Simulation summary

Pd2GeSi (P21/m), (010) surface, 5.2 Å film
functional: r²SCAN
remark: doubtful: it includes the strain energy of another functional's geometry
γ_surf: 1.27 J m⁻²

thorium iridium phosphide (ThIr3P) (I4mm)
functional: PBEsol with the coupling to phonons
electronic heat capacity coefficient γ_el: 11.50 mJ/(mol K²)

Li2BeSiTe4 (Pc)
functional: r²SCAN
calculated smallest direct band-gap energy E_g,dir: 2.08 eV

EuRh3B (Pm-3m), (100) surface
functional: RPBE
N adsorption energy (RPBE): -0.07 eV
O adsorption energy (RPBE): -0.62 eV
ΔE_N* − ΔE_O* (RPBE): 0.55 eV

K2Te3 (Pnma), +3.6% shear strain between [010] and [001]
functional: PBE+D3(BJ)
hole eff. mass (directional harmonic avg.): 1.131 m₀
strain energy per atom: 1.123 meV per atom
shear component of the stress tensor: 0.275 GPa

GeBrF5 (C2/c)
functional: r²SCAN+rVV10
net magnetization: 0.00 μ_B/atom

cesium americium chloride (CsAmCl3) (P4/mbm)
functional: r²SCAN+rVV10
net magnetization: 1.40 μ_B/atom

barium gold hydride (BaAuH) (P6_3/mmc), (21-31) face
functional: r²SCAN+rVV10
γ_surf: 0.63 J m⁻²

Heusler TiRu2Al (Fm-3m), on the lattice of WRu2Al
functional: GGA-PBEsol
remark: doubtful: the average over energy may be far from the value at the Fermi level itself, and can even change the other way
mean density of states in a window of roughly ±0.2 eV centred on E_F: 0.928 states/eV per atom

lithium calcium titanium oxide (Li2CaTiO4) (I-42m)
functional: GGA-PBE
ΔH_f: -2.71 eV/atom

niobium tungsten telluride (NbWTe4) (Cm), atomically thin sheet, 1 layer
functional: vdW-DF-C09
vacuum work function: 5.09 eV

C (carbon) (Fd-3m), +1.6% uniaxial strain along [001]
functional: r²SCAN
remark: without LO-TO splitting
highest phonon wavenumber at q = 0 (without LO–TO splitting): 1312 cm^-1
measured: unstrained C (diamond, Fd-3m): highest zone-centre phonon = 1332 cm⁻¹ (single crystal, Raman)

sodium thorium fluoride (Na2ThF6) (P-62m), O_i⁰ center, 27-atom cell, from the pure elements
functional: r²SCAN
formation energy: 2.51 eV

B2NP (Pmc2_1)
functional: PET-OMat-S (machine-learned potential)
minimum optical phonon frequency ω_min at the Γ point (imaginary modes negative): 247.8 cm^-1

fluorite CdF2 (Fm-3m)
functional: HSE06@PBE
calculated minimum vertical band gap: 5.625 eV
measured: smallest direct gap = 8.4 eV

Ta-W-Os compound Ta2WOs (F-43m)
functional: GGA-PBE
density: 18.53 g/cc
cohesive energy per atom: 8.38 eV/atom
electronic density of states at the Fermi level N(E_F): 0.76 per eV per atom